Simulation summary

We ran LDA on AsCl2Br in P1 (P = 8 GPa) (remark: without LO-TO splitting) and found that its highest zone-center phonon frequency is 332 cm-1. When BaMg2Bi2 in I4/mmm is calculated with PBEsol (remark: without LO-TO splitting), the highest zone-center phonon frequency is 239 cm-1. When unstrained InNbO4 (P2/c) is measured, the highest zone-centre phonon is 817 cm⁻¹ (powder, Raman spectroscopy). We ran r2SCAN on indium niobate in C2/m (lattice parameters set to GaNbO4 values) (remark: without LO-TO splitting) and found that its highest zone-center phonon frequency is 1025 cm-1. When BaSnO3 (Pm-3m) is measured, the highest zone-centre phonon is 723 cm⁻¹ (cubic perovskite, single crystal, LO3 mode, flux-grown, far-IR spectroscopy). We ran r2SCAN0 on cubic perovskite barium stannate (remark: without LO-TO splitting) and found that its highest zone-center phonon frequency is 645 cm-1. We ran r2SCAN+rVV10 on Ba3InS4Cl in I4/mcm (remark: without LO-TO splitting) and found that its highest zone-center phonon frequency is 358 cm-1. When Y2Pd2O5 in P42/m is calculated with r2SCAN (remark: without LO-TO splitting), the highest zone-center phonon frequency is 619 cm-1. When V2MoCu in Fm-3m is calculated with r2SCAN (remark: without LO-TO splitting), the highest zone-center phonon frequency is 259 cm-1. When HfFeAl5 in P4/mmm is calculated with MACE-MPA-0 (machine-learned potential) (remark: without LO-TO splitting), the highest zone-center phonon frequency is 398 cm-1. We ran HSE06 on L1₂-ordered Pt3Ag ([110] axis strained by +2%, remaining dimensions unchanged) (remark: without LO-TO splitting) and found that its highest zone-center phonon frequency is 197 cm-1. We ran MACE-MPA-0 (machine-learned potential) on Tl2HgSnS4 in C2 (remark: without LO-TO splitting) and found that its highest zone-center phonon frequency is 330 cm-1. When Cu2CdGeSSe3 in Cm (P = 1 GPa) is calculated with r2SCAN (remark: without LO-TO splitting), the highest zone-center phonon frequency is 346 cm-1. We ran r2SCAN on V4GaPb in P4/mmm (remark: without LO-TO splitting) and found that its highest zone-center phonon frequency is 341 cm-1. When RbOsF6 in R-3m (lattice parameters set to CsOsF6 values) is calculated with HSE06 (remark: without LO-TO splitting), the highest zone-center phonon frequency is 688 cm-1. We ran r2SCAN on YMnAlS4 in Imma (remark: without LO-TO splitting) and found that its highest zone-center phonon frequency is 391 cm-1. When Ag7In in Fm-3m is calculated with HSE06 (remark: without LO-TO splitting), the highest zone-center phonon frequency is 159 cm-1. When BaZn2O3 in Immm is calculated with PBEsol (remark: without LO-TO splitting), the highest zone-center phonon frequency is 550 cm-1. When LiBeB14 in Imma is calculated with r2SCAN (remark: has imaginary modes; without LO-TO splitting), the highest zone-center phonon frequency is 1118 cm-1. We ran r2SCAN on BaSn3 in P63/mmc (remark: without LO-TO splitting) and found that its highest zone-center phonon frequency is 132 cm-1. We ran MACE-MPA-0 (machine-learned potential) on Zr2SbS in R3m (remark: without LO-TO splitting) and found that its highest zone-center phonon frequency is 282 cm-1. We ran HSE06 on Na2Pd3O4 in Immm (-2% [001] uniaxial strain) (remark: without LO-TO splitting) and found that its highest zone-center phonon frequency is 615 cm-1. We ran r2SCAN+U on U(PO4)Cl in Cmcm (remark: without LO-TO splitting) and found that its highest zone-center phonon frequency is 1092 cm-1. We ran optPBE-vdW on MgAl2Te4 in P4/nbm (remark: without LO-TO splitting) and found that its highest zone-center phonon frequency is 352 cm-1. When CaScZn4 in Pmmm ((001) plane strained biaxially by +1%) is calculated with PBEsol (remark: without LO-TO splitting), the highest zone-center phonon frequency is 228 cm-1. We ran r2SCAN on cadmium cyanamide in R-3m (remark: without LO-TO splitting) and found that its highest zone-center phonon frequency is 2074 cm-1. We ran r2SCAN+rVV10 on FeIn2Se4 in I-42m (remark: without LO-TO splitting) and found that its highest zone-center phonon frequency is 232 cm-1. When RuCoCu2Al2 in Fmm2 is calculated with PET-OMat-S (machine-learned potential) (remark: doubtful: it relaxed to a cell whose proportions differ from the given one's by over 8%; without LO-TO splitting), the highest zone-center phonon frequency is 391 cm-1. We ran PBEsol on WMoRu6 in P-3m1 (remark: without LO-TO splitting) and found that its highest zone-center phonon frequency is 260 cm-1. We ran r2SCAN+rVV10 on AgGaTeS in Cc (remark: without LO-TO splitting) and found that its highest zone-center phonon frequency is 335 cm-1. When Cd3Hg3Se5Te in P3m1 is calculated with r2SCAN (remark: without LO-TO splitting), the highest zone-center phonon frequency is 187 cm-1. When WRuPtPd in Pmmm is calculated with PBEsol (remark: without LO-TO splitting), the highest zone-center phonon frequency is 207 cm-1. When Cr3N2 in R-3m is calculated with PBEsol (remark: doubtful; without LO-TO splitting), the highest zone-center phonon frequency is 595 cm-1. We ran r2SCAN+U on FeTi3Sn2(PO4)6 in P1 (remark: without LO-TO splitting) and found that its highest zone-center phonon frequency is 1242 cm-1.